## amorphous Si66Zn34 oxide
r2SCAN+rVV10 results
remark: a learned potential made the glass
cv (harmonic, 500 K): 0.802 J/(g K)
cv (harmonic, 600 K): 0.847 J/(g K)

## CaVB₄ (P6/mmm)
r²SCAN results
size of the V NMR quadrupolar coupling CQ: 1.16 MHz
highest NQR transition frequency for V: 0.247 MHz
electric field gradient Vzz at B: 0.50 ×10²¹ V/m²
(Vxx − Vyy)/Vzz at the B site: 0.01
size of the B NMR quadrupolar coupling CQ: 0.492 MHz
highest NQR transition frequency for B: 0.246 MHz

## CoSn on amorphous ZrO2
r2SCAN with HSE06 band edges results
remark: a learned potential made the glass; doubtful
barrier height ΦBp: 3.608 eV

## CaAg₂ (Imma), (001) slab, terminated by Ca over 2 Ag
r²SCAN results
displacement of surface calcium atoms away from the middle of the slab: -0.28 Å

## Fe₂GaC (P6₃/mmc)
r²SCAN results
calculated band gap: 0.00 eV

## MgO (magnesium oxide), diffusion of interstitial potassium, rock-salt, singly positive
RPA+ on r2SCAN's orbitals results
remark: The lowest form's or the saddle's largest moves, in the smaller cell and then in HSE06, add up to over 0.8 Å, so HSE06's value is less sure; this method missed its lab check
3D migration barrier: 1.41 eV

## ZrMn4Pt15 (P4/mmm)
r²SCAN results
g(EF): 0.70 per eV per atom

## Ba3GeO (Imma)
GGA-PBEsol results
remark: without LO-TO splitting
maximum zone-center phonon frequency (no LO-TO splitting): 305 cm^-1

## cubic aluminum antimonide
PET-OMat-S+D3(BJ) (machine-learned potential) results
cell volume per atom: 29.1 Å3/atom
experimental value: volume 28.86 Å³/atom (diffraction)

## h-lithium borohydride
r²SCAN results
conduction-band effective mass parallel to the ab plane: 0.88 m0
effective electron mass in the c direction: 2.2 m0

## TaCo₂Zn (Fm3̄m)
r2SCAN+SOC results
MCA constant: -1.99 MJ/m³
anisotropy energy E_ani: -0.32 meV per magnetic atom

## Co₂TiSi (Fm3̄m), (111) slab, terminated by a half-occupied layer of Ti over Co
r²SCAN results
E_surf: 3.08 J/m2

## post-perovskite MgGeO3 (Cmcm), at 300 K
r²SCAN results
phonon thermal conductivity: 5.7 W/m-K
isotopically pure κph: 5.7 W/m-K
polycrystalline lattice thermal conductivity (100 nm grain size): 4.8 W/m-K
lattice heat diffusivity: 1.7 mm²/s
isochoric heat capacity per unit volume: 3.29 MJ/(m³ K)
heat-capacity-weighted phonon–phonon linewidth in per cent of frequency: 5.3

## MgRh2Sn2 (P4/mbm)
r²SCAN results
DOS at the Fermi level (SOC included): 0.23 per eV per atom

## LaAlCl₆ (C2), with the lattice vectors of YAlCl₆
HSE06+D3 results
mean nearest-neighbour distance: 2.377 Å
average distance from the La site to its 6 nearest neighbors: 2.755 Å

## amorphous Sb13Ge5Te76S6
r2SCAN+rVV10 results
remark: a learned potential made the glass
cv (harmonic, 100 K): 0.174 J/(g K)
cv (harmonic, 150 K): 0.191 J/(g K)
cv (harmonic, 200 K): 0.199 J/(g K)
cv (harmonic, 250 K): 0.203 J/(g K)
cv (harmonic, 300 K): 0.205 J/(g K)
cv (harmonic, 400 K): 0.207 J/(g K)